First-principles data

Calculations on SnGeO2 (space group Cmc21) with r²SCAN (remark: doubtful: it includes the strain energy of another functional's geometry) yield a formation enthalpy of -1.1 eV/atom.
Calculations on CeRuAl (space group P-62m) with r²SCAN yield a density of 7.78 g/cm3, a cohesive energy of 5.19 eV/atom and a DOS at E_F of 1.14 per eV per atom.
With GGA-PBEsol, we obtain for CsPd5PbS2 (space group P4/mmm) an atomic volume of 20 Å³ per atom.
With LDA, we obtain for Na4IBr3 (space group Pm-3m) a m_e* of 0.28 m_e.
With GGA-PBEsol, we obtain for GaBP2 (space group P-4m2) (at 3 GPa) a lowest zone-centre optic mode frequency (negative when imaginary) of 159.1 cm-1, a mean phonon thermal conductivity κ_ph at a temperature of 300 K of 86.23 W m⁻¹ K⁻¹, a lattice thermal conductivity perpendicular to the c axis at 300 K of 95.98 W m⁻¹ K⁻¹, a c-axis κ_lat at 300 K of 66.73 W m⁻¹ K⁻¹ and a direction-averaged lattice contribution to the thermal conductivity at 300 K with every element isotopically pure of 95.00 W m⁻¹ K⁻¹.
Calculations on TlMgBi (space group P4/nmm) with GGA-PBEsol yield a c44 of 3.62 GPa and a Poisson's ratio ν_H in the Hill approximation of 0.353.
Calculations on Sr2LuRuO6 (space group P21/c) with r²SCAN yield a density of 6.81 g/cm3, an energy above the convex hull of competing phases of -43 meV atom⁻¹ and a cohesive energy of 5.87 eV/atom.
Calculations on TmNi3IrB4 (space group Pmn21) with GGA-PBE yield a K_0 of 220 GPa.
Calculations on a free-standing 2D crystal of InGaSe3 (space group R3m) (1 layer) with PET-OMat-S+D3(BJ) (machine-learned potential) yield an energy of cleavage of 0.4 J/m².
With PET-MAD-S 1.6 (machine-learned potential), we obtain for Al2InN3 (space group P-3m1) a formation enthalpy of -0.8 eV/atom.
Calculations on SiO2 (space group Cc) (at 9 GPa) with GGA-PBEsol (remark: doubtful: the cell isn't fully relaxed) yield a lowest zone-centre optic mode frequency (negative when imaginary) of 45.45 cm-1.
Calculations on In2Ga3 (space group I4mm) with a learned potential, harmonic, on a structure that the potential relaxed and DFT didn't yield a frequency of the softest zone-centre optic mode with a machine-learning interatomic potential (negative when imaginary) of -35 cm-1, a highest zone-centre mode wavenumber from an ML force field neglecting LO/TO splitting of 201 cm-1, a lowest cell-doubling zone-boundary phonon frequency (MLIP, imaginary modes shown as negative) of -17 cm-1, a most negative phonon frequency (MLIP, 0 if no imaginary modes) of -35 cm-1 and a maximum phonon frequency (machine-learning potential) of 217 cm-1.
With a constant relaxation time in r2SCAN with spin-orbit coupling, we obtain for NdZnSbO (space group P4/nmm) (temperature: 600, doping: 20) a thermopower at 600 K for electron doping of 10²⁰ cm⁻³ within the constant scattering time approximation of -93 μV K⁻¹ and a Seebeck coefficient at 600 K and a hole concentration of 10²⁰ cm⁻³ in the constant relaxation time approximation of 200 μV K⁻¹.
With PET-OMAD-S (machine-learned potential), we obtain for ordered Cd0.5Zn0.5S (space group P3m1) a Voigt–Reuss–Hill shear modulus of 23.29 GPa, a modulus of elasticity (Hill average) of 62.50 GPa, a c11 of 94.73 GPa, a c12 of 50.75 GPa, a c13 of 45.53 GPa and a c33 of 122.7 GPa.
With GGA-PBE, we obtain for bcc Fe (-1.2% uniaxial strain along [001]) a magnetization M of 2.1 μB per atom. In experiments on unstrained Fe (Im-3m), the saturation moment per atom is 2.22 μB (from saturation magnetisation).
Calculations on Y3CdC (space group Pm-3m) with r2SCAN+rVV10 yield a solar absorptance α_s (flat surface) of 56 %, a plasmonic figure of merit −ε′/ε″ at 633 nm of 0.00, a reflectance at 633 nm of 37 %, a light transmittance τ_v of a layer of thickness 10 nm under daylight illumination of 29 %, a polarization contrast in reflectance at 633 nm of 0 points and an average interband ε_2 from 800 to 2500 nm of 15.6.
Calculations on LiV(PO4)F (space group P-1) with r²SCAN yield a formation enthalpy of -2.7 eV/atom.
Calculations on α-GaGeTe with HSE yield a calculated E_g^dir of 0.56 eV.
Calculations on PbCrS2Cl (space group Pnma) with GGA-PBE yield a density of 5.36 g/cm3, an energy above the convex hull of competing phases of 110 meV atom⁻¹ and a cohesive energy of 3.65 eV/atom.
Calculations on zinc-blende InAs (space group F-43m) with GGA-PBEsol yield an atomic volume of 28 Å³ per atom. When it is measured, the volume is 27.79 Å³/atom (diffraction).
Calculations on Sn2Sb2Se5 (space group P-3m1) with r2SCAN+rVV10 yield a formation enthalpy of -0.3 eV/atom. In the lab, Sn2Sb2Se5 (phase not stated) shows a formation enthalpy of -338.6 kJ/mol (298 K, EMF).
With r²SCAN, we obtain for KHg2ScO4 (space group C2/m) an atomic volume of 18 Å³ per atom.
With GGA-PBE, we obtain for ordered Rb0.5K0.5MgF3 (space group Fm-3m) (remark: doubtful) a hole effective mass (harmonic mean over directions) of 2.655 m_e.
With r2SCAN, for the best-conducting or the mean polarisation, we obtain for Ca2Al3Si (space group R-3m) a lowest plasmon resonance energy (max-conductivity or avg. polarization) of 13.92 eV.